First-principles data

| crystal | space group | system | theory | remark | result | observed |
|---|---|---|---|---|---|---|
| cesium sodium gadolinium chloride double perovskite | - | 155Gd nuclear gamma resonance (NGR) spectrum | r2SCAN+rVV10 | - | Gd Mössbauer isomer shift with respect to a source in SmPd$_3$ 0.50 mm/s; eQV_zz(Gd) 0.00 mm/s | - |
| Al$_4$CoIr$_5$ | P4/mmm, tetragonal | -0.5% biaxial strain in the (001) plane | PBEsol+DMFT | - | maximum PM-phase persistent d-shell moment 1.834 Bohr magnetons; instantaneous d-shell moment (maximum over sites) 2.024 Bohr magnetons | - |
| wurtzite CdSe | P63mc | - | r2SCAN+rVV10 | - | compression modulus 54 GPa | bulk modulus = 53 GPa (wurtzite) |
| Ni$_9$Mn$_2$As | P4/mmm, tetragonal | - | DFT-r2SCAN | - | E$_f$ -0.2 eV atom⁻¹ | - |
| melt-quenched amorphous Sb$_{15}$Se$_{54}$S$_{31}$ | - | - | r2SCAN+rVV10 | a learned potential made the glass; its conductivities tend to be high | Cahill–Pohl κ$_{min}$ at room temperature 0.26 W/(m·K); high-T Cahill-Watson-Pohl minimum thermal conductivity 0.26 W/(m·K); longitudinal sound velocity v$_l$ 2.21 km s⁻¹; shear wave velocity 1.14 km s⁻¹ | - |
| Te substituting for Si at the Si(001)/SiO$_2$ interface (abrupt model) | - | 0.42×10¹⁴ per cm² | DFT-r2SCAN | another sort of site lies lower; an idealized interface; this method failed its lab check | energy change on moving the impurity from bulk silicon to the interface 0.25 eV; ΔV$_{dopant}$ (electron energy, SiO$_2$ − Si) -0.23 eV | - |
| MnAgYCl$_6$ | P$\bar{3}$1c, trigonal | - | r2SCAN+U+rVV10 | - | ΔE$_{hull}$ 15 meV atom⁻¹; volumetric mass density 3.47 g/cm³ | - |
| copper selenate (CuSeO$_4$) | C2/c, monoclinic | - | DFT-r2SCAN | - | elastic stiffness C11 77.6 GPa; elastic stiffness C12 21.3 GPa; elastic stiffness C13 15.3 GPa; elastic stiffness C22 25.0 GPa; elastic stiffness C23 13.2 GPa; elastic stiffness C33 51.8 GPa | - |
| MoBiO$_4$F | C2/m, monoclinic | - | DFT-r2SCAN | - | elastic stiffness C44 9.6 GPa; elastic stiffness C55 28.6 GPa; elastic stiffness C66 0.6 GPa; elastic stiffness C15 16.2 GPa; elastic stiffness C25 -0.7 GPa; elastic stiffness C35 9.5 GPa | - |
| KFe$_3$H$_4$P$_3$O$_{12}$F$_2$ | C2/c, monoclinic | - | r2SCAN+U | - | electron effective mass along the b axis 28 m0 | - |
| MnPdP | P4/nmm | - | DFT-r2SCAN | - | compression modulus 155 GPa | - |
| Ca$_2$Ba$_3$Si$_2$N$_6$ | C2/c, monoclinic | Ba monovacancy (VBa), site 8f at 0.06 0.24 0.99 | r2SCAN with HSE06 band edges | further charges may be stable | zero-phonon energy for electron capture at a centre of charge -1 1.87 eV; Franck–Condon relaxation energy on electron trapping by the -1 charge state 0.61 eV; mean energy of the phonons coupled to electron capture by a center of charge -1 59 meV; lower bound on the HR factor for electron capture at charge -1 10.3; classical barrier for nonradiative electron capture in the -1 charge state 0.66 eV; peak emission energy E$_{em}$ for electron capture at charge -1 (if radiative) 1.26 eV | - |
| I$\bar{4}$2d CuInS$_2$(110)/I$\bar{4}$2d CuGaSe$_2$(110) interface | - | - | r2SCAN+rVV10 with dielectric-dependent hybrid r2SCAN band edges | this method missed its lab check | E$_c$(CuInS$_2$) - E$_c$(CuGaSe$_2$) -0.38 eV | - |
| Al$_2$GaScO$_6$ | C2/c, monoclinic | at 600 K | DFT-r2SCAN | - | frequency at 50% cumulative lattice thermal conductivity for 100 nm grains 98 cm⁻¹; frequency at 90% cumulative lattice thermal conductivity for 100 nm grains 416 cm⁻¹ | - |
| InBi$_4$S$_7$ | Cm, monoclinic | (0 0 1) surface plane | RPBE | relaxed again to a c axis 10% longer than its try's | RPBE-calculated oxygen adsorption energy ΔE_O* 1.92 eV; CO adsorption energy (RPBE) -0.05 eV; RPBE adsorption energy difference ΔE_O − ΔE_CO 1.97 eV | - |
| Ba2TiPoO6 | Fm-3m | - | DFT-HSE06 | - | calculated band-gap energy 3.4 eV | - |
| NiRh$_2$HgC | P4/mmm, tetragonal | - | MACE-MPA-0 (machine-learned potential) | without LO-TO splitting | top zone-centre optical mode 412 cm⁻¹ | - |
| ZnTi$_6$Sb | Pm$\bar{3}$, cubic | - | DFT-r2SCAN | - | magnitude of the Zn quadrupole coupling constant 1.09 MHz; max. NQR freq. (Zn) 0.310 MHz; principal EFG component V$_{zz}$ at the Sb site -0.59 ×10²¹ V/m²; EFG asymmetry parameter η at the Sb site 0.11; magnitude of the Sb quadrupole coupling constant 7.78 MHz; max. NQR freq. (Sb) 2.33 MHz | - |
| RbPb2Br5 | I4/mcm | - | BEEF-vdW | - | calculated smallest direct band-gap energy E$_g$,dir 3.19 eV | optical gap = 3.42 eV (polarized optical absorption edge) |
| double perovskite YSr$_2$SbO$_6$ | - | at 300 K | DFT-r2SCAN | - | lattice thermal conductivity along the a axis within a single 100 nm grain 2.4 W/(m·K); κ$_L$ ∥ b (within one 100 nm grain) 2.3 W/(m·K); lattice thermal conductivity along the c axis within a single 100 nm grain 2.5 W/(m·K) | - |
| Bf-titanium monoboride | - | - | DFT-r2SCAN | - | 3d orbital population per Ti atom (occupied states) 2.8; mean energy of the filled titanium 3d states measured from the Fermi level -1.79 eV; 2p orbital population per B atom (occupied states) 2.7; mean energy of the filled boron 2p states measured from the Fermi level -3.38 eV | - |
| ZrZnMgO$_4$ | Imma, orthorhombic | - | DFT-r2SCAN | - | ΔE$_{hull}$ 77 meV atom⁻¹; cohesive energy 5.73 eV atom⁻¹; volumetric mass density 4.95 g/cm³ | - |
| copper(I) phosphate (Cu$_3$PO$_4$) | P$\bar{3}$m1, trigonal | - | a learned potential, harmonic, on a structure that the potential relaxed and DFT didn't | - | frequency of the softest zone-centre optic mode with a machine-learning interatomic potential (negative when imaginary) 27 cm⁻¹; highest Γ-point phonon frequency without LO-TO splitting (machine-learning potential) 1074 cm⁻¹; lowest vibrational wavenumber among modes that double the unit cell (machine-learned force field, negative when imaginary) 29 cm⁻¹; frequency of the most unstable phonon mode with a machine-learned interatomic potential (negative, or 0 if all modes are stable) 0 cm⁻¹; highest phonon frequency from a machine-learned interatomic potential 1131 cm⁻¹; average vibrational frequency calculated with a machine-learned force field 379 cm⁻¹ | - |
| VCu$_3$Te$_2$Se$_2$ | Cmm2, orthorhombic | - | DFT-HSE06 | - | calculated band-gap energy 1.2 eV | - |